Simulation summary

Within r2SCAN, CaPd8Al4 [I4/mmm] is found to have an energy above hull of 61 meV/atom, a cohesive energy of 4.57 eV/atom, a states at Fermi level of 0.30 per eV per atom, an unenhanced Sommerfeld coefficient of 9.1 mJ/(mol K²) and a density of 8.15 g/cm³.

Sc6PTe3Se2 [C2/m] was studied in r2SCAN, where its energy above hull equals 20 meV/atom, its cohesive energy equals 4.88 eV/atom, its states at Fermi level equals 0.52 per eV per atom, its unenhanced Sommerfeld coefficient equals 14.9 mJ/(mol K²), its density equals 5.15 g/cm³ and its formation energy with spin-orbit coupling equals -1.587 eV/atom.

Within r2SCAN, Ni4 Pd3 V1 [I4/mmm] is found to have an energy above hull of 86 meV/atom, a cohesive energy of 4.51 eV/atom, a states at Fermi level of 0.80 per eV per atom, an unenhanced Sommerfeld coefficient of 15.12 mJ/(mol K²) and a density of 10.11 g/cm³.

Within r2SCAN, melt-quenched amorphous FeYB (atomic ratio Fe:Y:B = 60:8:32) (remark: a learned potential made the glass) is found to have a vibrational entropy at 300 K of 2.80 k_B per atom and a zero-point energy of 55.0 meV/atom.

V3S4Se2 [P3m1] was studied in PBEsol+DMFT, where its electronic heat capacity coefficient γ equals 45.675 mJ/(mol K²).

Se1 Te1 W1 [C2/m] was studied in r2SCAN+rVV10, where its isochoric heat capacity (50 K) equals 23.1 J/(mol K), its isochoric heat capacity (100 K) equals 49.5 J/(mol K), its isochoric heat capacity (200 K) equals 66.6 J/(mol K), its isochoric heat capacity (298 K) equals 70.8 J/(mol K), its isochoric heat capacity (600 K) equals 73.8 J/(mol K) and its isochoric heat capacity (1000 K) equals 74.4 J/(mol K).

Within r2SCAN, C2 Ga1 Mn6 Sn1 [P4/mmm] is found to have an energy above hull of 0.0 meV/atom, a cohesive energy of 4.20 eV/atom, a states at Fermi level of 0.43 per eV per atom, an unenhanced Sommerfeld coefficient of 10.1 mJ/(mol K²), a density of 6.74 g/cm³ and a formation energy with spin-orbit coupling of -0.132 eV/atom.

Within PBEsol, CuAu-ordered CuInS2 [P-4m2] is found to have a lowest optical phonon at the zone centre (negative if imaginary) of 65.20 cm⁻¹, a mean linear thermal expansion coefficient at 300 K of 6.915 10⁻⁶/K, a mean Grüneisen parameter at 300 K of 0.871, a heat capacity at constant pressure at 300 K of 91.92 J/(mol K) and an entropy at 298.15 K of 132.36 J/(mol K).

EuCmZrVO6 [Cm] was studied in r2SCAN+U, where its energy above hull equals 35 meV/atom, its states at Fermi level equals 0.21 per eV per atom, its unenhanced Sommerfeld coefficient equals 0.60 ×10⁻⁴ k_B/K per atom, its density equals 8.26 g/cm³, its net moment equals 2 μB per formula unit and its formation energy with spin-orbit coupling equals -3.356 eV/atom.

In the lab, ScVO4 (I41/amd) shows a volume of 11.72 Å³/atom (diffraction), a density of 3600 kg/m³ and a bulk modulus of 178 GPa (zircon, 300 K, high-pressure powder XRD). zircon ScVO4 was studied in r2SCAN, where its volume at 300 K equals 11.83 Å³/atom, its density at 300 K equals 3.74 g/cm³, its static bulk modulus equals 164 GPa, its bulk modulus at 0 K equals 160 GPa, its bulk modulus at 300 K equals 158 GPa and its heat capacity at constant pressure at 300 K equals 110.4 J/(mol K).

Within r2SCAN, ZrPdGa2 [P4/mmm] is found to have an energy above hull of 99 meV/atom, a cohesive energy of 4.50 eV/atom, a states at Fermi level of 0.46 per eV per atom, an unenhanced Sommerfeld coefficient of 4.32 mJ/(mol K²) and a density of 8.36 g/cm³.

Within PET-OMAD-S (machine-learned potential), GaAlP2 [P2/m] is found to have a lowest optical phonon at the zone centre (negative if imaginary) of 63.06 cm⁻¹, a mean linear thermal expansion coefficient at 300 K of 4.746 10⁻⁶/K, a mean Grüneisen parameter at 300 K of 0.607, a heat capacity at constant pressure at 300 K of 85.92 J/(mol K) and an entropy at 298.15 K of 99.24 J/(mol K).

Within r2SCAN, LaCuO3 [Pbcm] is found to have an isochoric heat capacity (50 K) of 16.0 J/(mol K), an isochoric heat capacity (100 K) of 43.0 J/(mol K), an isochoric heat capacity (200 K) of 80.0 J/(mol K), an isochoric heat capacity (298 K) of 98.5 J/(mol K), an isochoric heat capacity (600 K) of 117.0 J/(mol K) and an isochoric heat capacity (1000 K) of 122.0 J/(mol K).

Within r2SCAN+rVV10, Bi4 In2 S9 [P-3c1] is found to have an isochoric heat capacity (50 K) of 136 J/(mol K), an isochoric heat capacity (100 K) of 249 J/(mol K), an isochoric heat capacity (200 K) of 330 J/(mol K), an isochoric heat capacity (298 K) of 352 J/(mol K), an isochoric heat capacity (600 K) of 369 J/(mol K) and an isochoric heat capacity (1000 K) of 372 J/(mol K).

Fe1 Ru1 Si2 [P4/mmm] was studied in PET-OMAD-S (machine-learned potential), where its mean linear thermal expansion coefficient at 300 K equals 9.684 10⁻⁶/K, its mean Grüneisen parameter at 300 K equals 2.223, its heat capacity at constant pressure at 300 K equals 89.00 J/(mol K) and its entropy at 298.15 K equals 92.56 J/(mol K).

Within r2SCAN, Ag2 Ge4 Sr3 [C2/m] is found to have an energy above hull of 24 meV/atom, a cohesive energy of 3.50 eV/atom, a states at Fermi level of 0.43 per eV per atom, an unenhanced Sommerfeld coefficient of 9.18 mJ/(mol K²) and a density of 5.54 g/cm³.

B6 Fe22 Mg1 [Fm-3m] was studied in r2SCAN, where its energy above hull equals 50 meV/atom, its cohesive energy equals 4.98 eV/atom, its states at Fermi level equals 0.61 per eV per atom, its unenhanced Sommerfeld coefficient equals 41.5 mJ/(mol K²) and its density equals 7.11 g/cm³.

As measured, Ti2AlN (MAX phase, P63/mmc) has a Sommerfeld coefficient of 5.92 mJ/(mol K²) (low-temperature heat capacity). Ti2AlN [R-3m] was studied in PBEsol+DMFT, where its electronic heat capacity coefficient γ equals 5.452 mJ/(mol K²).

Experimentally, F4 O1 W1 (monoclinic, C2/m) has a standard entropy of 175.7 J/(mol K) (298 K). Within r2SCAN+rVV10, F4 O1 W1 [I4] is found to have a vibrational entropy (50 K) of 18.0 J/(mol K), a vibrational entropy (100 K) of 48.6 J/(mol K), a vibrational entropy (200 K) of 102.6 J/(mol K), a vibrational entropy (298 K) of 144.6 J/(mol K), a vibrational entropy (600 K) of 233.4 J/(mol K) and a vibrational entropy (1000 K) of 306.0 J/(mol K).

Mo1 Ni4 Pt4 [I4/mmm] was studied in r2SCAN, where its energy above hull equals 110 meV/atom, its cohesive energy equals 5.31 eV/atom, its states at Fermi level equals 1.08 per eV per atom, its unenhanced Sommerfeld coefficient equals 22.86 mJ/(mol K²), its density equals 15.31 g/cm³ and its formation energy with spin-orbit coupling equals -0.085 eV/atom.

Within r2SCAN, Ir3 Ni2 Rh1 [C2/c] is found to have an energy above hull of 37 meV/atom, a cohesive energy of 6.01 eV/atom, a states at Fermi level of 1.08 per eV per atom, an unenhanced Sommerfeld coefficient of 15.24 mJ/(mol K²), a density of 16.96 g/cm³ and a formation energy with spin-orbit coupling of 0.002 eV/atom.

Bi1 Ca8 Pt2 [C2/m] was studied in r2SCAN, where its energy above hull equals 76 meV/atom, its cohesive energy equals 3.40 eV/atom, its states at Fermi level equals 0.51 per eV per atom, its unenhanced Sommerfeld coefficient equals 13.2 mJ/(mol K²), its density equals 4.46 g/cm³ and its formation energy with spin-orbit coupling equals -0.627 eV/atom.

As2 La1 Sb1 [Cm] was studied in r2SCAN+rVV10, where its energy above hull equals 21 meV/atom, its cohesive energy equals 4.21 eV/atom, its states at Fermi level equals 0.014 per eV per atom, its unenhanced Sommerfeld coefficient equals 0.12 mJ/(mol K²), its density equals 6.49 g/cm³ and its formation energy with spin-orbit coupling equals -0.919 eV/atom.

O12 Sc4 Zr3 [P-1] was studied in r2SCAN, where its isochoric heat capacity (50 K) equals 36 J/(mol K), its isochoric heat capacity (100 K) equals 125 J/(mol K), its isochoric heat capacity (200 K) equals 279 J/(mol K), its isochoric heat capacity (298 K) equals 359 J/(mol K), its isochoric heat capacity (600 K) equals 439 J/(mol K) and its isochoric heat capacity (1000 K) equals 462 J/(mol K).